DFT results

With r²SCAN, we obtain for Be$_6$BC$_2$ (space group Immm, no. 71) a net magnetization of 0.0 Bohr magnetons per atom.
With r²SCAN+U+rVV10, we obtain for Tl$_3$Cu$_2$Br$_2$Cl$_5$ (space group I4/mmm, no. 139) a net magnetization of 0.0 Bohr magnetons per atom.
Calculations on Ti$_3$GeO$_8$ (space group Cmmm, no. 65) with HSE yield a net magnetization of 0.0 Bohr magnetons per atom.
With r²SCAN+rVV10, we obtain for FePS4 (space group C2/m) a net magnetization of 0.2 Bohr magnetons per atom.
With HSE, we obtain for Sr2InOsO6 (space group P21/c) a net magnetization of 0.0 Bohr magnetons per atom.
Calculations on Zr5Au4Al (space group P4/mmm) with r²SCAN yield a net magnetization of 0.0 Bohr magnetons per atom.
Calculations on Mn2GeSi (space group P21) with GGA-PBEsol yield a net magnetization of 0.5 Bohr magnetons per atom. In experiments on MnSi0.5Ge0.5 (alloy, B20 cubic chiral, P213), the saturation moment per atom is 0.5 μB (high-field magnetization).
Calculations on Na3In3CrBr8 (space group C2/m) with r²SCAN+U+rVV10 yield a net magnetization of 0.3 Bohr magnetons per atom.